DFT results

Within r²SCAN+rVV10 with HSE06 band edges, Se$_{\mathrm{i}}$ in ordered Mg$_{0.5}$Cd$_{0.5}$Se in R3m, No. 160 is found to have a PL FWHM (300 K, electron capture, initial charge +1) of 0.29 eV. Within r²SCAN+U, La4 O22 Si4 Ti5 in C2/m, No. 12 is found to have an average QTAIM atomic volume of La of 17.9 Å^3, an average QTAIM atomic volume of Ti of 7.8 Å^3, an average QTAIM atomic volume of Si of 2.7 Å^3 and an average QTAIM atomic volume of O of 13.9 Å^3. Within HSE06, Al$_{\mathrm{Sn}}$ in As6 Ca5 Sn2 in Pbam, No. 55 is found to have a trap level E$_t$ − E$_v$ (0/-) of 0.01 eV and a trap depth E$_c$ − E$_t$ (0/-) of 0.79 eV. Valence-band holes in Be2 Mg1 N2 in P$\bar{3}$m1, No. 164 was studied in r²SCAN + spin-orbit coupling, where its maximum S²σ/τ at 300 K equals 12 ×10¹⁰ W/(m K² s), its maximum S²σ/τ at 600 K equals 33 ×10¹⁰ W/(m K² s) and its maximum S²σ/τ at 900 K equals 60 ×10¹⁰ W/(m K² s). Ra2AuP in Fm-3m was studied in HSE06, where its net magnetization equals 0.00 μB per atom. Within r²SCAN+rVV10, F-43m BeTe(110) on Fm-3m Na2O(110) is found to have a W$_{sep}$ of 1.79 J/m2, a shortest nearest-neighbor distance across the interface of 1.49 angstrom and an interface dipole (ID) of 3.56 eV. Within r2SCAN, Mn1 Pd1 Te1 in F$\bar{4}$3m, No. 216 is found to have a cell volume per atom of 21.0 Å^3/atom. Hf3 P4 Ru4 in Immm, No. 71 was studied in r2SCAN, where its minimum Ru–P interatomic distance equals 2.27 angstrom and its minimum Hf–P interatomic distance equals 2.77 angstrom. C3 Ta2 Ti2 in C2/m, No. 12 (same cell size and shape as Cr$_2$Ta$_2$C$_3$) was studied in r2SCAN, where its minimum optical phonon frequency ω$_{min}$ at the Γ point (imaginary modes negative) equals 141.2 cm-1. Within r2SCAN, Cs3 Mn1 O3 in P$\bar{1}$, No. 2 is found to have a minimum Mn–O interatomic distance of 1.85 angstrom and a minimum Cs–O interatomic distance of 2.85 angstrom. K1 La1 Na1 Nb1 O5 in P4/nmm, No. 129 was studied in r²SCAN with HSE06 band edges (remark: only lower bounds), where its n-type doping limit below the CBM equals 0.05 eV. Ag1 Pd3 Se6 in R3, No. 146 was studied in r2SCAN, where its cell volume per atom equals 21.0 Å^3/atom. Within r²SCAN on a learned potential's paths, migration of the La interstitial in La5 Sc1 Zn4 in P4/mmm, No. 123 (path: the easiest that leads in all three directions) is found to have an E$_m$ (3D) of 1.04 eV. Within r2SCAN, Ni3 Pt1 Si4 in P2$_1$/m, No. 11 is found to have an unscreened plasma frequency of 4.6 eV, a r.m.s. band velocity at the Fermi level of 0.62 ×10⁶ m/s, a total density of states at E$_F$ (spin up + spin down) of 0.27 per eV per atom, an electron–phonon mass-enhancement parameter λ of 0.29, a λ$_{tr}$ of 0.33 and a phonon energy at which the cumulative transport electron-phonon coupling reaches half its total of 19 meV. O3 V2 in Iba2, No. 45 was studied in HSE06, where its computed band gap E$_g$ equals 2.33 eV. Measurements on O3 V2 (phase not stated) find a band gap of 0.6 eV (approximate, insulating phase below about 150 K). Within r2SCAN, B2 Co3 Hf1 in P6/mmm, No. 191 is found to have a cell volume per atom of 10.0 Å^3/atom. Experiment gives it a volume of 10.27 Å³/atom (diffraction). Within r2SCAN, Au7 Ga1 Ge2 in Cmmm, No. 65 is found to have an absolute value of the nuclear quadrupole coupling constant of germanium of 41.7 MHz and a highest zero-field quadrupole resonance frequency of the Ge nuclei of 6.95 MHz. Within r²SCAN+rVV10 shifted to the HSE06 gap, Mo3 Se2 Te4 in P$\bar{6}$m2, No. 187 is found to have a n(0) of 3.80, an ion-clamped dielectric constant of 14.5, a refractive index at 589 nm of 4.87, a Δn(λ → ∞) of 0.882, a birefringence at 589 nm of 1.517 and a direct absorption edge (α = 1 μm⁻¹) of 1.39 eV. Al1 Cu1 Ru2 in P4mm, No. 99 was studied in LDA, where its enthalpy of formation equals -0.17 eV atom⁻¹. F on O's site in SrTe3O8 in P42/m (site 8k at 0.19 0.59 0.19) was studied in r²SCAN with HSE06 band edges, where its FWHM at 300 K of the luminescence from hole capture by a centre of charge -1 equals 0.63 eV. chalcomenite (CuSeO$_3$·2H$_2$O) was studied in r2SCAN, where its separation of the two highest valence bands in the VBM spin channel equals 0.00 eV. Cmc21 Si2N2O(100) on R-3m AgScO2(0001) was studied in r²SCAN+rVV10, where its shortest nearest-neighbor distance across the interface equals 2.11 angstrom. Within r²SCAN+rVV10, BaSrGeS4 in P21/m is found to have an enthalpy of formation of -1.71 eV atom⁻¹. Within r²SCAN+rVV10, amorphous Ge36Sb18Si15Se31 (remark: a learned potential made the glass; this method failed its lab check; its conductivities tend to be low) is found to have an Allen-Feldman thermal conductivity at 600 K of 0.189 W/m-K.